Computed values

When Sr2ZnGe2O7 (P-421m) is calculated with r2SCAN, the magnetic moment per atom is 0.00 μ_B/atom.

We ran HSE06 on In2GaN3 (P-3m1) (+1.5% uniaxial strain along [0001], other dimensions held) and found that its calculated band gap is 1.35 eV.

We ran r2SCAN on a (010)-oriented surface of Sc$_{6}$PTe$_{3}$Se$_{2}$ (No. 12) (outermost layer TeSe, subsurface 2 Sc) and found that its WF is 3.24 eV.

We ran DD-RSH-CAM on an O interstitial (O$_{\mathrm{i}}$) in B-Ta$_{2}$O$_{5}$ and found that its ε(+2/0) − E$_{v}$ is 2.15 eV, its E$_{c}$ − ε(+2/0) is 3.55 eV, its ε(0/-2) − E$_{v}$ is 3.42 eV and its E$_{c}$ − ε(0/-2) is 2.29 eV.

We ran PBE+D3 on Cd4As2Br3 (Pa-3) and found that its volume per atom is 28.1 Å³/atom. Experiment gives it a volume of 27.95 Å³/atom (150 K, diffraction).

When GaLaSe$_{2}$ (No. 4) (P = 2 GPa) is calculated with r2SCAN, the frequency of the lowest Γ-point optical mode (negative values denote imaginary frequencies) is 72.50 cm^-1.

We ran r²SCAN+rVV10 on vacancy-ordered double perovskite Cs$_{2}$TeI$_{6}$ and found that its a-axis length is 11.683 Å. As measured, it has a = 11.72 Å (cubic).

When holes in TaNaN$_{2}$ (No. 166) is calculated with r²SCAN with spin–orbit coupling, the peak τ-scaled power factor σS²/τ at 300 K is 20 ×10¹⁰ W/(m K² s), the peak τ-scaled power factor σS²/τ at 600 K is 59 ×10¹⁰ W/(m K² s) and the peak τ-scaled power factor σS²/τ at 900 K is 99 ×10¹⁰ W/(m K² s).

We ran r2SCAN on NbTi$_{5}$Sb$_{2}$ (No. 115) and found that its shortest Ti–Ti distance is 2.60 Å, its minimum titanium–niobium bond distance d$_{min}$ is 2.61 Å and its minimum titanium–antimony bond distance d$_{min}$ is 2.91 Å.

We ran r2SCAN on ZnCoMo (No. 107) and found that its maximum local spin magnetic moment μ$_{spin}$ within a sphere is 1.55 Bohr magnetons.

When Fe2SiO4 (Pnma) is calculated with HSE06, the bulk modulus B$_{0}$ is 136 GPa. Experiment gives it a bulk modulus of 135.1 GPa (fayalite, 298 K, isothermal).

We ran r2SCAN on Sr3Rh6Bi5 (Pmmn) and found that its heat of formation is -0.47 eV/atom.